* BaTi2O5 [C2/m], +2.25% shear strain between [100] and [010]: DFT-HSE06 (remark: doubtful: the cells may differ in a second way, such as a distortion that only some of them made, so their differences needn't come from the stated change) theoretical band gap 3.5 eV; vs experimental value: unstrained BaTi2O5 (C2): band gap 3.4 eV (single crystal, optical absorption edge)
* Ta2Cu [I4/mcm]: DFT-r2SCAN 5d-projected electron count per Ta site in the occupied bands 4.1, barycentre of the filled part of the Ta 5d band referenced to the Fermi energy -2.12 eV, 3d-projected electron count per Cu site in the occupied bands 9.5, barycentre of the filled part of the Cu 3d band referenced to the Fermi energy -4.09 eV
* Cr5N6 [P63/mcm]: DFT-r2SCAN magnetic moment per atom 0.0 μB per atom
* theta-tantalum(III) nitride [P-6m2]: DFT-r2SCAN Ta 5d contribution to N(E_F) in states per eV per Ta atom 0.051, N 2p contribution to N(E_F) in states per eV per N atom 0.002
* Ti2ON2 [P1]: r2SCAN shifted to the HSE06 gap n (λ = 589 nm, E at 11° to a) 3.26, n(589 nm) at 33° from c 3.32, index of refraction at 589 nm along a principal axis tilted 64° from b 3.40
* NdRh2Ge2 [I4/mmm]: DFT-r2SCAN intraband plasma frequency 4.04 eV, Fermi velocity v_F (rms) 4.39 ×10⁵ m/s, ρλ 15.9 ×10⁻¹⁶ Ω m², plasma frequency along the direction where it is lowest 3.38 eV, max. plasma freq. 5.11 eV, ρ × λ (best axis) 11.1 ×10⁻¹⁶ Ω m²
* InSb2Se4 [Cm], Cm atomic arrangement: optB88-vdW (remark: doubtful: it includes the strain energy of another functional's geometry) enthalpy of formation -0.3 eV per atom
* YCoP [I4_1md]: DFT-r2SCAN Y 4d contribution to N(E_F) in states per eV per Y atom 0.47, Co 3d contribution to N(E_F) in states per eV per Co atom 1.21, P 3p contribution to N(E_F) in states per eV per P atom 0.31